Values from experiment

formula	unit-cell volume (experimental)
Li (cI2, Im-3m, 2 atoms per cell, 298 K)	43.22 Å³, or 21.61 Å³ per atom
C6H4O5N2 (Pna21, Z = 4, 20 K, diffraction)	684.3 Å³, or 10.06 Å³ per atom